Simulation summary

Formula & Space group & Case & experiment & Functional & Remark & Result \\
\hline
TlBiO2Cl2 & Pmmn & - & - & DFT-r2SCAN & - & density 6.91 g/cm³; energy above competing phases 13 meV/atom; cohesive energy 3.22 eV/atom \\
NbVO5 & Cmcm & - & - & r2SCAN+rVV10 & or more & electron mass in the heaviest direction 50 mₑ; hole mass in the heaviest direction 50 mₑ \\
YCuTeS & P21/c & - & - & r2SCAN+D4 & - & density 6.05 g/cm³; energy above competing phases 24 meV/atom \\
Hf3Ir3Ge2 & Cmcm & - & - & DFT-r2SCAN & - & volume 17.5 Å³ per atom \\
half-Heusler NbFeSb & - & - & band gap = 0.41 eV (room-temperature FTIR reflectance) & GW (G₀W₀@PBE) & - & theoretical band gap 0.51 eV \\
orthorhombic TlI & - & - & - & r2SCAN+rVV10 & - & lowest optical vibration at Γ 24 cm⁻¹; highest vibration at Γ, with the longitudinal shift 95 cm⁻¹; mean frequency of the polar vibrations 52 cm⁻¹ \\
CsAuBi & Imma & - & - & r2SCAN+rVV10 & - & magnetic moment 0.00 μB per atom \\
SrCaLu2O5 & Cmcm & - & - & DFT-r2SCAN & - & magnetic moment 0.00 μB per atom \\
YScIn2N4 & I-4m2 & - & - & PET-OMat-S (machine-learned potential) & - & formation energy -0.77 eV per atom \\
rock salt CaO & - & [111] axis strained by +1.6%, remaining dimensions unchanged & - & DFT-PBEsol & - & hole mass (harmonic mean over directions) 0.826 m_e; energy relative to the unstrained cell 2.097 meV/atom; uniaxial stress, positive in tension 3.449 GPa \\
RbVCl6 & F-43m & - & - & DFT-r2SCAN & - & density 2.42 g/cm³; energy above competing phases 27 meV/atom; cohesive energy 3.13 eV/atom \\
zinc blende ZnO & - & +2% axial strain in the [001] direction & unstrained ZnO (zinc blende, F-43m): band gap = 3.27 eV & GW (G₀W₀@PBE) & - & theoretical band gap 1.78 eV \\
RbNb4O5F & P4/mmm & - & - & anisotropic Eliashberg theory in r2SCAN & - & superconducting temperature by anisotropic Eliashberg theory in r2SCAN 0.0 K \\
Cu2HgCdIn2 & Pmma & - & - & a learned potential, quasi-harmonic to first order, on a structure that the potential relaxed and DFT didn't & - & mean linear thermal expansion at 300 K by a learned potential 19.8 10⁻⁶/K; mean Grüneisen parameter at 300 K by a learned potential 2.07; thermal pressure coefficient at 300 K by a learned potential 4.16 MPa/K; thermal expansion along a at 300 K by a learned potential 20.1 10⁻⁶/K; thermal expansion along b at 300 K by a learned potential 19.8 10⁻⁶/K; thermal expansion along c at 300 K by a learned potential 19.6 10⁻⁶/K \\
GaAl2PN4 & I-42m & - & - & PET-OMat-S (machine-learned potential) & without LO-TO splitting & highest zone-center phonon 853 cm⁻¹ \\
Cs2SnI6 & Fm-3m & - & - & DFT-HSE06 & - & theoretical band gap 0.78 eV \\
Ba3VSiO7 & P21 & - & - & r2SCAN+U & - & density 4.92 g/cm³; energy above competing phases 63 meV/atom \\
In3BS3 & P21/m & - & - & DFT-r2SCAN & - & formation energy -0.40 eV per atom \\
YHf2NbO8 & Cm & - & - & DFT-r2SCAN & - & volume 11.8 Å³ per atom \\
CuSiPS & R3m & - & - & DFT-r2SCAN & - & density 3.63 g/cm³; energy above competing phases 19 meV/atom; cohesive energy 4.15 eV/atom \\
Li3Al2Nb3O12 & R-3 & - & - & DFT-HSE06 & - & theoretical band gap 4.17 eV \\
Tl2HgSnSe4 & I-42m & - & - & perturbation theory for the dielectric response (r2SCAN) & - & electronic permittivity behind the polarons 9.27 \\
rhombohedral graphite (C) & R-3m & +1.5% biaxial strain in the (0001) plane & - & DFT (LDA) & - & lowest optical phonon at the zone centre (negative if imaginary) 881.6 cm⁻¹ \\
HgTe & F-43m & - & shear modulus = 14.7 GPa, Young's modulus = 39.4 GPa (290 K, Hill average from single-crystal stiffnesses), C11 = 54.8 GPa (zincblende, 290 K), C12 = 36.6 GPa (zinc blende, 300 K), C44 = 21.1 GPa (single crystal), Poisson's ratio = 0.344 (isotropic average of measured elastic constants) & DFT-PBEsol & - & shear modulus (Hill average) 14.08 GPa; Young's modulus (Hill average) 38.01 GPa; elastic constant C11 52.55 GPa; elastic constant C12 36.78 GPa; elastic constant C44 20.75 GPa; Poisson's ratio (Hill average) 0.349 \\